{"compound": "monoclinic KLa2AgTe4", "space_group": "P2/m, no. 10", "method": "the study of doping limits (r2SCAN+rVV10, against HSE06's band edges)", "p-type Fermi level limit above E_v [eV]": 0.80, "upper limit of the Fermi level under n-type doping, measured down from the CBM [eV]": 0.49, "lower of the n-type and p-type doping limits [eV]": 0.49}
{"compound": "trigonal Cd2ZnS2Se", "space_group": "P3m1, no. 156", "system": "neutral F in an interstitial position, 24-atom host supercell", "method": "DFT-r2SCAN", "displacement d_max of the most displaced host atom [Å]": 0.269}
{"compound": "CaAlTaO5", "space_group": "C2/c", "system": "N on O's site, site 4e at 0 0.07 0.25", "method": "DFT-HSE06", "remark": "further charges may be stable", "(3+/2+) defect level above the top of the valence band [eV]": 1.59, "(3+/2+) defect level below the bottom of the conduction band [eV]": 3.96, "(2+/1+) defect level above the top of the valence band [eV]": 1.82, "(2+/1+) defect level below the bottom of the conduction band [eV]": 3.73, "(1+/0) defect level above the top of the valence band [eV]": 1.97, "donor ionization energy (1+/0) [eV]": 3.57}
{"compound": "monoclinic MgAg2Zn2Ga2", "space_group": "C2/m, no. 12", "method": "DFT-r2SCAN", "hyperbolic spectral bandwidth Δ(ħω) [eV]": 0.00, "average interband dielectric loss factor ε″ over the 800–2500 nm band": 58}
{"compound": "orthorhombic K2EuNb5O15", "space_group": "Pbam, no. 55", "method": "DFT-r2SCAN", "width of the fully spin-polarized energy window below the VBM [eV]": 0.16, "opposite-spin conduction band edge above the CBM [eV]": 1.73}
{"compound": "BiIrTe", "space_group": "P21/c", "method": "r2SCAN+rVV10", "density of states at the Fermi energy including spin-orbit interaction [per eV per atom]": 0.09}
{"compound": "monoclinic Ag3AmF7", "space_group": "Cm, no. 8", "method": "DFT-r2SCAN", "width of the fully spin-polarized energy window below the VBM [eV]": 0.10, "opposite-spin conduction band edge above the CBM [eV]": 1.91}
{"compound": "orthorhombic SnSe2", "space_group": "Fdd2, no. 43", "method": "DFT-PBEsol", "calculated min. direct gap [eV]": 1.327, "lab value": "SnSe2 (P-3m1): smallest direct gap 1.62 eV (optical measurement)"}
{"compound": "rhombohedral TlAsF6", "space_group": "R-3, no. 148", "system": "(11-20) in-plane biaxial strain of +3%", "method": "DFT-r2SCAN", "elastic strain energy [meV/atom]": 2.973, "⟨σ_∥⟩ (tension positive) [GPa]": 0.955}
{"compound": "orthorhombic BaP2O6", "space_group": "P2_12_12_1, no. 19", "system": "hole carriers", "method": "r2SCAN + SOC", "remark": "The holes are so heavy that they may hop rather than move in bands, which the calculation assumes", "Seebeck coefficient at 300 K and a carrier concentration of 1e+18 cm⁻³ [μV K⁻¹]": 741, "Seebeck coefficient at 300 K and a carrier concentration of 1e+19 cm⁻³ [μV K⁻¹]": 542, "Seebeck coefficient at 300 K and a carrier concentration of 1e+20 cm⁻³ [μV K⁻¹]": 346, "Seebeck coefficient at 300 K and a carrier concentration of 1e+21 cm⁻³ [μV K⁻¹]": 160}
{"compound": "Na2Ga2Te3S", "space_group": "C2", "method": "r2SCAN+rVV10", "E_form [eV per atom]": -0.79}
{"compound": "hexagonal CsCeTe2", "space_group": "P6_3/mmc, no. 194", "method": "r2SCAN+rVV10", "electron effective mass m* [m₀]": 19.00}